{"formula": "trigonal ordered LiFeSTe0.25Se0.75", "sg": "P3m1", "xc": "LDA", "ΔE_f [eV per atom]": -0.55}
{"formula": "tetragonal thallium indium diselenide", "sg": "I4/mcm", "xc": "GW (G₀W₀@PBE)", "calculated band-gap energy [eV]": 1.35, "expt.": "band gap = 1.22 eV (single crystal, 300 K, indirect)"}
{"formula": "monoclinic lead carbonate", "sg": "P21/m", "xc": "r2SCAN+rVV10", "ΔE_f [eV per atom]": -1.50, "expt.": "PbCO3 (cerussite, Pnma): formation enthalpy = -700 kJ/mol (298 K)"}
{"formula": "CdCl2", "sg": "R-3m", "case": "+2.4% biaxial strain in the (0001) plane, other dimensions held", "xc": "PBE+D3(BJ)", "E_strained − E_unstrained [meV per atom]": 5.159, "average of the two in-plane principal stresses (tension taken as positive) [GPa]": 1.680}
{"formula": "Ru: the Ru(0001) surface with 1 C, 2 N and 2 H added, structure 5b8991", "xc": "r²SCAN", "relative energy (starting structure = 0) [eV]": -4.13}
{"formula": "tetragonal AsGa2N", "sg": "P-4m2", "xc": "PET-OMAD-S (machine-learned potential)", "C44 [GPa]": 63.99, "Hill-averaged Poisson ratio": 0.256, "Vickers hardness H_V from an empirical formula [GPa]": 9.136, "polycrystalline longitudinal elastic wave velocity v_l [km s⁻¹]": 5.651, "aggregate shear-wave velocity V_S [km s⁻¹]": 3.237, "θ_D from the mean sound velocity [K]": 421.2}
{"formula": "rhombohedral vanadium monoxide", "sg": "R3m", "xc": "r2SCAN+U", "mass density [g/cm^3]": 5.50, "energy above the convex hull of competing phases [meV per atom]": 47, "expt.": "VO (rock-salt, Fm-3m): density = 5.758 g/cm³ (287 K)"}
{"formula": "trigonal RbS (rubidium sulfide)", "sg": "P3121", "xc": "r2SCAN+rVV10", "magnetic moment [Bohr magnetons per atom]": 0.00}
{"formula": "tetragonal LuBiHfO2 (lutetium bismuth hafnium oxide)", "sg": "I4mm", "xc": "r²SCAN", "magnetic moment [Bohr magnetons per atom]": 0.00}
{"formula": "monoclinic ordered Sr0.5Ca0.5HF", "sg": "P21/m", "xc": "the Bethe-Salpeter equation (on r2SCAN's bands)", "BSE-calculated electron–hole binding energy of the lowest-lying spin-singlet exciton [eV]": 1.207, "energy of the first bright exciton relative to the lowest singlet exciton [meV]": 0.000, "energy spacing from the lowest singlet exciton (S_1) to the first nondark one [meV]": 0.000, "first bright exciton's total oscillator strength [per nm³]": 2.44, "lowest bright exciton oscillator strength for optimally polarised light [per nm³]": 7.3, "energy of the lowest singlet exciton relative to the lowest triplet [meV]": 486.3}
{"formula": "orthorhombic magnesium tin nitride", "sg": "Pmc21", "xc": "HSE", "calculated band-gap energy [eV]": 2.13, "expt.": "MgSnN2 (alloy, Fm-3m): band gap = 2.3 eV"}
{"formula": "rhombohedral Mn2Co3NiSi2 (manganese cobalt nickel silicide)", "sg": "R3m", "xc": "r²SCAN", "mass density [g/cm^3]": 7.48, "energy above the convex hull of competing phases [meV per atom]": -1, "cohesive energy (E_coh) [eV per atom]": 4.82, "density of states at the Fermi level [per eV per atom]": 0.19}
{"formula": "orthorhombic Be4Cl2O7Si2", "sg": "Cmc21", "xc": "HSE", "ΔE_f [eV per atom]": -2.63}
{"formula": "tetragonal LiCuBr2 (lithium copper bromide)", "sg": "I-42d", "xc": "r²SCAN", "magnetic moment [Bohr magnetons per atom]": 0.00}
{"formula": "wurtzite indium phosphide", "sg": "P63mc", "xc": "LDA", "electron band mass [mₑ]": 0.05, "expt.": "InP (P63mc): electron mass = 0.078 m_e (nanostructure, along c, magneto-photoluminescence up to 29 T)"}
{"formula": "trigonal BaMnFe4O8 (barium manganese iron oxide)", "sg": "P-31m", "xc": "r2SCAN+U", "noncollinear (NCL) energy gain ΔE vs. the lowest collinear (CL) state [meV per magnetic atom]": 3.1, "non-collinear energy gain ΔE at fixed cell and atomic positions [meV per magnetic atom]": 3.8, "noncoplanar stabilization energy relative to the most stable coplanar or collinear spin configuration [meV per magnetic atom]": 0.0, "energy gain of the lowest magnetic state found (collinear or noncollinear) over the trial's own order [meV per magnetic atom]": 4.9, "angle between the closest noncollinear magnetic moments [°]": 161, "resultant moment per magnetic site with spin orientations relaxed [μ_B]": 0.00}
{"formula": "In4TeSe3", "sg": "P3m1", "xc": "r2SCAN+rVV10", "mass density [g/cm^3]": 5.50, "energy above the convex hull of competing phases [meV per atom]": 15, "cohesive energy (E_coh) [eV per atom]": 3.23}
{"formula": "cubic potassium fluoride", "sg": "Fm-3m", "xc": "HSE06@PBE", "calculated minimum direct band gap [eV]": 8.446, "expt.": "band gap = 10.7 eV (rocksalt)"}
{"formula": "delafossite silver indium oxide", "sg": "R-3m", "case": "under biaxial strain of +4.5% in the (0001) plane", "xc": "GGA-PBEsol", "modulus of rigidity (Hill average) [GPa]": 29.60, "modulus of elasticity (Hill average) [GPa]": 80.70, "C11 [GPa]": 135.1, "C12 [GPa]": 52.94, "C13 [GPa]": 75.57}
{"formula": "tetragonal Mn2CoH5 (manganese cobalt hydride)", "sg": "I4mm", "xc": "r²SCAN", "site magnetic moment (max.) [μ_B]": 3.80, "μ_0M_s [T]": 0.00, "FM stabilisation energy against the most favourable competing order [meV per magnetic atom]": -188}
{"formula": "tetragonal AsCuSiZr", "sg": "P4/nmm", "xc": "r²SCAN", "mass density [g/cm^3]": 6.62, "energy above the convex hull of competing phases [meV per atom]": 14, "cohesive energy (E_coh) [eV per atom]": 4.96, "density of states at the Fermi level [per eV per atom]": 0.15}
{"formula": "cubic intermetallic Rb4Pb3Sn", "sg": "P-43n", "xc": "r2SCAN+rVV10", "magnetic moment [Bohr magnetons per atom]": 0.00}
{"formula": "YScAlN3", "sg": "P3m1", "xc": "PET-MAD-S 1.6 (machine-learned potential)", "C44 [GPa]": 128.8, "Hill-averaged Poisson ratio": 0.236, "polycrystalline longitudinal elastic wave velocity v_l [km s⁻¹]": 8.415, "aggregate shear-wave velocity V_S [km s⁻¹]": 4.947, "θ_D from the mean sound velocity [K]": 726.1}
{"formula": "cubic AsCrSe", "sg": "P213", "xc": "GGA-PBE", "mass density [g/cm^3]": 5.95, "energy above the convex hull of competing phases [meV per atom]": 52, "cohesive energy (E_coh) [eV per atom]": 3.52}
{"formula": "orthorhombic LiThFeH5 (lithium thorium iron hydride)", "sg": "Imm2", "xc": "r²SCAN", "mass density [g/cm^3]": 6.41, "energy above the convex hull of competing phases [meV per atom]": 50, "cohesive energy (E_coh) [eV per atom]": 3.39}
{"formula": "tetragonal germanium", "sg": "P43212", "xc": "r²SCAN", "mass density [g/cm^3]": 5.77, "energy above the convex hull of competing phases [meV per atom]": 177, "cohesive energy (E_coh) [eV per atom]": 3.70, "expt.": "density = 5880 kg/m³ (γ, tP12, metastable, decompressed from high pressure); Ge (Fd-3m): cohesive energy = 372 kJ/mol (bulk heat of sublimation)"}
{"formula": "cubic intermetallic GdPtBi", "sg": "F-43m", "xc": "r²SCAN", "mass density [g/cm^3]": 12.15, "cohesive energy (E_coh) [eV per atom]": 5.12, "density of states at the Fermi level [per eV per atom]": 0.01}
{"formula": "tetragonal B2BaN4Sr2", "sg": "I4/mmm", "xc": "r2SCAN+rVV10", "magnetic moment [Bohr magnetons per atom]": 0.00}
{"formula": "alpha-zirconium nitride iodide", "sg": "Pmmn", "xc": "r²SCAN", "ion-clamped dielectric constant (r²SCAN)": 5.84}
{"formula": "tetragonal LaNi2Ge2 (lanthanum nickel germanide)", "sg": "I4/mmm", "xc": "r²SCAN", "shear modulus G [GPa]": 41}
{"formula": "orthorhombic SrCuScS3 (strontium copper scandium sulfide)", "sg": "Cmcm", "xc": "r2SCAN+rVV10", "magnetic moment [Bohr magnetons per atom]": 0.00}
{"formula": "trigonal La2ThC2 (lanthanum thorium carbide)", "sg": "P-3m1", "xc": "r2SCAN+rVV10", "ΔE_f [eV per atom]": -0.32}